Formula  Symmetry  Case  Functional  Remark  Result  measured
half-Heusler ZrPdPb  F-43m, cubic  -  r2SCAN  -  rms vibrational amplitude of zirconium along a single axis at T = 298 K 0.072 angstrom; rms vibrational amplitude of palladium along a single axis at T = 298 K 0.075 angstrom; rms vibrational amplitude of lead along a single axis at T = 298 K 0.075 angstrom  -
GaAl2Sb3  Immm, orthorhombic  -  r2SCAN  without LO-TO splitting  highest-frequency Γ mode without LO–TO splitting 227 cm⁻¹  -
Ti2AuAl2  P4/mbm, tetragonal  -  r2SCAN  -  DOS at the Fermi level (SOC included) 0.34 per eV per atom  -
CuPdSbS3  P212121  N on S's site, site 4a at 0.22 0.13 0.91, in the growth that favours it most  r2SCAN with HSE06 band edges  -  E_form (EF at midgap) 2.83 eV  -
Li2GdYF8  I-4  -  r2SCAN  -  onset of opposite-spin states below the top of the valence band 0.37 eV; onset of opposite-spin states above the bottom of the conduction band 1.78 eV  -
Ir2PdAl3  P4/mmm, tetragonal  -  r2SCAN  -  interband ε2 at 3 eV 8.6; interband ε2 at 5 eV 6.9  -
Rb3GePSe7  P-1, triclinic  Br atom occupying a Se lattice site (BrSe), Wyckoff 2i, at 0.47 0.48 0.7 in direct coordinates  r2SCAN+rVV10 with HSE06 band edges  -  acceptor ionization energy (0/-1) 1.40 eV; (0/-1) acceptor level below the conduction band 1.10 eV  -
4H-AlN  P63mc  electrons  HSE06 + spin-orbit coupling  -  highest power factor normalised by the relaxation time at 300 K 8.2 ×10¹⁰ W/(m K² s); highest power factor normalised by the relaxation time at 600 K 23 ×10¹⁰ W/(m K² s); highest power factor normalised by the relaxation time at 900 K 48 ×10¹⁰ W/(m K² s)  -
Li5CrO4  P2/m, monoclinic  -  r2SCAN+U  -  antiferromagnetic-to-paramagnetic transition temperature 8.9 K; T_MFA 21 K; asymptotic Curie temperature -23 K; energy width of the spin-wave spectrum 3.1 meV; fastest spin-wave speed 1.3 km/s; smallest spin wave velocity 0.66 km/s  -
ZrCoRu2B  P4/mmm, tetragonal  -  r2SCAN  metallic, and in good metals electrons carry most of the heat  bulk/shear modulus ratio 1.78; longitudinal wave speed cL 6.54 km/s; sound velocity vT (shear mode) 3.71 km/s; Debye-averaged speed of sound 4.12 km/s; Debye temperature (ΘD) 520 K; minimum lattice thermal conductivity 1.4 W/m-K  -
magnesium boron nitride (Mg3BN3)  P63/mmc, hexagonal  (11-20)-oriented surface  r2SCAN  -  specific surface energy 1.20 J/m^2  -
RuPtCuAl  Pmmm, orthorhombic  -  HSE06  -  ΔHf -0.47 eV/atom  -
SnAsN  P21/c, monoclinic  -  r2SCAN+rVV10  -  ħω_p 5.80 eV; rms Fermi velocity ⟨v_F²⟩^(1/2) 14.3 ×10⁵ m/s; interconnect figure of merit ρλ 21.5 ×10⁻¹⁶ Ω m²; largest principal plasma frequency 7.22 eV; ρλ along the most favorable axis 13.9 ×10⁻¹⁶ Ω m²  -
CdSnSbP  I212121  electrons  HSE06 + spin-orbit coupling  -  Seebeck coefficient S at T = 600 K and doping concentration 1e+18 cm⁻³ -205 uV/K; Seebeck coefficient S at T = 600 K and doping concentration 1e+19 cm⁻³ -94 uV/K  -
Rb2SrOsO6  Fm-3m  -  PBEsol  doubtful  mean clamped-ion dielectric constant 4.313; n∞ (orientational average) 2.077  -
full-Heusler LiRhGa2  -  -  AM05  -  average volume per atom 13.4 Å³/atom  volume 13.55 Å³/atom (diffraction)
CmO2  Fm-3m, cubic  -  r2SCAN  -  unscreened plasma energy of the conduction electrons 2.60 eV; first (lowest) plasmon energy 1.46 eV; spectral width of the transmission window above the plasmon 0.16 eV; solar absorptance at zero transmittance 67 %; light transmittance τv of a 10 nm layer 73 %; average interband dielectric loss factor ε″ over the 800–2500 nm band 3.5  -
MgMnGe  P4/nmm, tetragonal  -  r2SCAN  -  average vacancy-set energy 1.48 eV  -
Mg6AgGa  I4/mmm, tetragonal  -  SevenNet-0 (machine-learned potential)  -  bulk modulus 42 GPa  -
Mn6CN2  P-31m  at 5 GPa  r2SCAN  doubtful  average volume per atom 9.8 Å³/atom  -
Ba(NH3)2Br2  R-3m, rhombohedral  -  r2SCAN+rVV10  -  rms vibrational amplitude of barium along a single axis at T = 0 K 0.044 angstrom; rms vibrational amplitude of nitrogen along a single axis at T = 0 K 0.081 angstrom; rms vibrational amplitude of hydrogen along a single axis at T = 0 K 0.162 angstrom; rms vibrational amplitude of bromine along a single axis at T = 0 K 0.052 angstrom  -
Mg2In6Sn  P-1, triclinic  -  r2SCAN  -  elastic constant C44 13.7 GPa; elastic constant C55 17.5 GPa; elastic constant C66 10.0 GPa; elastic constant C14 0.2 GPa; elastic constant C15 0.1 GPa; elastic constant C16 -4.4 GPa  -
alpha-sodium disulfide  P-62m, hexagonal  -  HSE06 + spin-orbit coupling  -  intrinsic S at 900 K -692 uV/K  -
Hf2Pd2AlSb  I-42d, tetragonal  electron trapped by its own lattice distortion  r2SCAN  no self-trapped carrier was found  self-trapping energy EST 0.00 eV  -
Zr0.53Ba0.47O0.931N0.399 glass  -  -  r2SCAN+rVV10  a learned potential made the glass; this method failed its lab check; its conductivities tend to be low  thermal conductivity at 100 K from Allen-Feldman theory 0.342 W/m-K; thermal conductivity at 150 K from Allen-Feldman theory 0.441 W/m-K; thermal conductivity at 200 K from Allen-Feldman theory 0.510 W/m-K; thermal conductivity at 250 K from Allen-Feldman theory 0.557 W/m-K; thermal conductivity at 400 K from Allen-Feldman theory 0.629 W/m-K; thermal conductivity at 500 K from Allen-Feldman theory 0.651 W/m-K  -
Mg2Pt3O8  C2/m  Cl on O's site, site 4i at 0.4 0 0.63, in equilibrium with the phases into which the crystal would decompose  r2SCAN with HSE06 band edges  further charges may be stable  defect formation energy at the valence band maximum (q = +1) 1.33 eV; defect formation energy at the valence band maximum (q = 0) 3.32 eV  -
TiNbCAs  P63mc  -  r2SCAN-L  -  computed energy gap 0.00 eV  -
Y4MgNi  F-43m  -  r2SCAN  -  Y-4d N(EF) per eV per Y atom 1.14; Ni-3d N(EF) per eV per Ni atom 0.31  -
ordered Cs0.5K0.5CuC2  P4/mmm, tetragonal  biaxial ε∥ = +1.5%, (001) plane  PBEsol  -  average volume per atom 26.1 Å³/atom  -
W2Mn3Si  R-3m  -  r2SCAN  -  DOS at EF 0.56 per eV per atom  -
Fr2RhO3  Cmcm, orthorhombic  -  r2SCAN+rVV10  -  VB1–VB2 splitting in the spin channel of the VBM 0.28 eV  -
MgMn2Ni9  P4/mmm  -  r2SCAN  -  DOS at EF 0.54 per eV per atom  -